1. monoclinic NiTi₃O₇ (nickel titanium oxide) (P2₁/m), no spin: HSE06 theoretical lowest direct bandgap 3.51 eV, crystallographic density Dx 3.61 g/cc
2. VO(S2O7)(SO4) (P-1): r²SCAN+rVV10 mean phonon frequency ⟨ω⟩ for V atoms 347 cm⁻¹, mean phonon frequency ⟨ω⟩ for S atoms 593 cm⁻¹, mean phonon frequency ⟨ω⟩ for O atoms 492 cm⁻¹
3. monoclinic PdSe₂ (palladium selenide) (C2/c), at 300 K: r²SCAN κL,a 8.5 W m⁻¹ K⁻¹, LTC along the b-axis 4.9 W m⁻¹ K⁻¹, phonon thermal conductivity parallel to c 11 W m⁻¹ K⁻¹ [experimental value: PdSe2 (Pbca): thermal conductivity 9.4 W/(m K) (nanostructure, 9.6 nm, in the basal plane, 295 K, suspended thermal bridge)]
4. monoclinic FrGaH₃ (francium gallium hydride) (C2/m): r²SCAN with spin–orbit coupling r2SCAN-calculated gap including spin-orbit effects 3.38 eV